LuDyCs$_{2}$S$_{4}$ [No. 164]
functional: HSE06 hybrid DFT
remark: 4f levels left out
computed lowest direct bandgap: 3.77 eV

HfS$_{3}$ [No. 11]
functional: HSE06 hybrid DFT
computed lowest direct bandgap: 2.03 eV
lab value: HfS3 (monoclinic ZrSe3-type, P21/m): smallest direct gap 2.3 eV (nanostructure, UV-vis-NIR absorption)

Sr$_{8}$SiBi$_{2}$Te$_{3}$ [No. 5]
functional: HSE06 hybrid DFT
computed lowest direct bandgap: 1.49 eV
computed E$_{g}$ (with SOC): 1.31 eV

diaspore (AlO$_{2}$H) [No. 62]
functional: RPBE
computed lowest direct bandgap: 5.30 eV

YNd$_{2}$Na$_{3}$Te$_{6}$ [No. 12]
functional: HSE06 hybrid DFT
remark: 4f levels left out
computed lowest direct bandgap: 2.32 eV
computed E$_{g}$ (with SOC): 1.45 eV
computed spin-orbit-corrected direct band-gap energy: 2.21 eV

ilmenite-type TiZnO$_{3}$
functional: HSEsol
computed lowest direct bandgap: 4.86 eV
ρ$_{calc}$: 5.34 g cm⁻³
formation energy with respect to competing phases: 13 meV atom⁻¹
lab value: band gap 3.06 eV, density 5.16 g/cm³

Np$_{2}$AcRb$_{3}$O$_{9}$ [No. 164]
functional: HSE06 hybrid DFT
computed lowest direct bandgap: 3.61 eV

C$_{3}$H$_{9}$AsN$_{6}$O$_{4}$ [No. 2]
functional: r2SCAN+rVV10
computed lowest direct bandgap: 4.73 eV